{"formula": "ordered In₀.₆Al₀.₄P₀.₄Sb₀.₆", "sg": "R3m", "xc": "r2SCAN", "remark": "doubtful: the gap is so narrow that the bands may be crossed or inverted", "calculated min. direct gap [eV]": 0.023}
{"formula": "La₄Pd₃Ge", "sg": "Pmm2", "xc": "r2SCAN", "bulk modulus K [GPa]": 68}
{"formula": "BaMg2N2", "sg": "P-3m1", "case": "at 12 GPa", "xc": "PBEsol", "cell volume per atom [Å³/atom]": 14}
{"formula": "Rb2Na(O2)4", "sg": "C2/m", "xc": "r2SCAN", "EFG V_zz (Rb) [×10²¹ V/m²]": 1.58, "EFG asymmetry parameter η at the Rb site": 0.51, "magnitude of C_Q(Rb) [MHz]": 5.09, "position of the highest-frequency peak in the rubidium NQR spectrum [MHz]": 2.65, "EFG V_zz (Na) [×10²¹ V/m²]": 0.55, "EFG asymmetry parameter η at the Na site": 0.62}
{"formula": "Rb₂ZnGe₂O₆", "sg": "C222₁", "xc": "r2SCAN", "cell volume per atom [Å³/atom]": 16}
{"formula": "BaTiSi₃O₉", "sg": "P-6c2", "xc": "GW (G0W0@r²SCAN)", "calculated E_gap [eV]": 6.2}
{"formula": "palmierite-type Ba3Nb2O8", "sg": "R-3m", "case": "-1% biaxial strain in the (10-10) plane", "xc": "PBEsol", "remark": "without LO-TO splitting", "maximum zone-center phonon frequency (no LO-TO splitting) [cm-1]": 855}
{"formula": "BAs", "sg": "P63mc", "xc": "r2SCAN", "bulk modulus K [GPa]": 141, "expt.": "BAs (zinc blende, F-43m): bulk modulus 148 GPa"}
{"formula": "ordered FeSi₀.₅Ge₀.₅", "sg": "P4/mmm", "xc": "PBEsol", "cell volume per atom [Å³/atom]": 11}
{"formula": "MgNi₄Al₈", "sg": "I4/mmm", "xc": "r2SCAN", "unscreened Drude plasma energy [eV]": 4.58, "smallest principal Drude plasma energy ħω_p [eV]": 4.13, "lowest plasmon energy [eV]": 17.57, "plasmonic quality factor −ε_1/ε_2 at 633 nm": 0.04, "solar energy absorption of an opaque layer [%]": 37, "visible transmittance T_vis at a film thickness of 10 nm [%]": 23}
{"formula": "InNiO₃", "sg": "R3c", "case": "(11-20) facet, thickness t = 7.8 Å", "xc": "PBEsol+U", "magnetic moment per atom [μB/atom]": 0.2}
{"formula": "Nb₅Co₄Ge", "sg": "Cm", "xc": "r2SCAN", "calculated E_gap [eV]": 0.0}
{"formula": "filled β-Mn-type Mo₃Ni₂N", "xc": "r2SCAN", "mean Bader charge on molybdenum atoms [e]": 0.79, "mean Bader charge on nickel atoms [e]": -0.43, "mean Bader charge on nitrogen atoms [e]": -1.53}
{"formula": "ErAgPb", "sg": "P-62m", "case": "electrons in the conduction band", "xc": "HSE06", "thermoelectric power (TEP) at 900 K with doping of 1e+18 per cubic centimetre [μV K⁻¹]": -4, "thermoelectric power (TEP) at 900 K with doping of 1e+19 per cubic centimetre [μV K⁻¹]": -5, "thermoelectric power (TEP) at 900 K with doping of 1e+20 per cubic centimetre [μV K⁻¹]": -9, "thermoelectric power (TEP) at 900 K with doping of 1e+21 per cubic centimetre [μV K⁻¹]": -22}
{"formula": "C₁₅H₉NO₄S", "sg": "P-1", "xc": "r²SCAN+rVV10", "mean Bader charge on carbon atoms [e]": 0.28, "mean Bader charge on hydrogen atoms [e]": 0.20, "mean Bader charge on oxygen atoms [e]": -1.22, "mean Bader charge on nitrogen atoms [e]": -1.33, "mean Bader charge on sulfur atoms [e]": 0.18}
{"formula": "a-Sb₀.₃Se₀.₇", "xc": "r²SCAN+rVV10", "density ρ [g/cm^3]": 5.03}
{"formula": "CsTlRhF₆", "sg": "P312", "xc": "r2SCAN", "energy separation to the next valence band of the same spin [eV]": 0.00}
{"formula": "NaRaH₃", "sg": "Pm-3m", "xc": "r²SCAN shifted to the HSE06 gap", "long-wavelength limit of the optical refractive index n_∞": 1.96, "optical permittivity ε_opt": 3.82, "refractive index at a wavelength of 589 nm": 2.03, "Abbe number": 16, "threshold energy for direct absorption of 1 per micrometer [eV]": 3.95, "calculated absorption onset relative to the band gap [eV]": 0.76}
{"formula": "ordered Hf₀.₅Zr₀.₅O₂", "sg": "Pc", "case": "complex formed by hafnium-site magnesium and hafnium-site tungsten (MgHf–WHf), long-range-ordered alloy", "xc": "r2SCAN", "remark": "some electrons of Mg_Hf–W_Hf(-5) may be the host's own; Mg_Hf–W_Hf(-5) may not be converged", "transition level (5-/3-) above E_v [eV]": 4.40}
{"formula": "C₂₄H₄₀FeN₂O₄", "sg": "P-1", "xc": "r²SCAN+rVV10", "electron effective mass along [110] [mₑ]": 14}
{"formula": "Sc₂PtIn₈", "sg": "P4/mmm", "xc": "r2SCAN", "EFG V_zz (Sc) [×10²¹ V/m²]": -0.06, "EFG asymmetry parameter η at the Sc site": 0.00, "magnitude of C_Q(Sc) [MHz]": 0.322, "position of the highest-frequency peak in the scandium NQR spectrum [MHz]": 0.069}
{"formula": "BaAu₂SiTe₄", "sg": "I222", "xc": "r²SCAN+rVV10", "K/μ": 2.91, "longitudinal sound velocity v_L [km s⁻¹]": 2.46, "transverse elastic wave velocity v_t [km s⁻¹]": 1.19, "average sound speed v_avg [km s⁻¹]": 1.34, "Debye characteristic temperature [K]": 125, "minimum phonon thermal conductivity [W/(m·K)]": 0.27}
{"formula": "AgCd₂AlSe₄", "sg": "I-42m", "xc": "r2SCAN", "ionisation energy of a hydrogen-like donor [meV]": 21.7, "hydrogenic donor radius [Å]": 35.2, "total (electronic + ionic) dielectric constant ε_0 for screening of a point charge": 9.4}
{"formula": "CuMnSb₂Se₅", "sg": "Cmc2₁", "xc": "r²SCAN+rVV10", "slope of ln(magnetic moment) vs. ln(volume)": 0.17, "bulk modulus [GPa]": 25.1}
{"formula": "CoSbS", "sg": "P2₁3", "xc": "r2SCAN", "Kurtz–Perry effective second-harmonic generation coefficient d_KP [pm/V]": 48.4, "max. d_SHG (all polarizations parallel) [pm/V]": 66.1, "optical refractive index": 4.55, "Miller coefficient [pm/V]": 0.006}
{"formula": "La₂NiSi₂", "sg": "C2/m", "xc": "r2SCAN", "N(E_F) [per eV per atom]": 0.44}
{"formula": "Cs2RaI4", "sg": "C2/m", "xc": "r²SCAN+rVV10", "nearest-neighbour bond length d(Ra–I) [Å]": 3.49, "nearest-neighbour bond length d(Cs–I) [Å]": 3.87}
{"formula": "B2 ScRh", "sg": "Pm-3m", "xc": "r2SCAN", "free-carrier plasma frequency [eV]": 4.55, "root-mean-square Fermi velocity [×10⁵ m/s]": 6.99, "figure of merit ρ_0λ [×10⁻¹⁶ Ω m²]": 17.4}
{"formula": "CdAlSbS", "sg": "R3m", "case": "evaluated at temperature T = 600 K", "xc": "r²SCAN+rVV10", "lattice component of thermal conductivity (κ_l) [W/(m·K)]": 4.2, "lattice thermal conductivity κ_pure of isotopically pure material [W/(m·K)]": 4.2, "lattice contribution to the thermal conductivity with 100 nm grains [W/(m·K)]": 2.5, "phonon thermal diffusivity [mm²/s]": 2.8, "volumetric heat capacity at constant volume [MJ/(m³ K)]": 1.50, "anharmonic phonon line width in % of frequency (heat-capacity-weighted average)": 2.9}
{"formula": "LaNiRh₂Ga₄", "sg": "R-3m", "xc": "r2SCAN", "formation enthalpy [eV atom⁻¹]": -0.7}
{"formula": "MoPd2", "sg": "Cmcm", "xc": "HSE06", "calculated E_gap [eV]": 0.0}
{"formula": "SrCaCr(PO₄)₂", "sg": "P-1", "xc": "r²SCAN+U shifted to the HSE06 gap", "long-wavelength limit of the optical refractive index n_∞": 1.68, "optical permittivity ε_opt": 2.83, "refractive index at a wavelength of 589 nm": 1.70, "static electronic birefringence": 0.020, "refractive-index anisotropy at 589 nm": 0.023, "Abbe number": 63}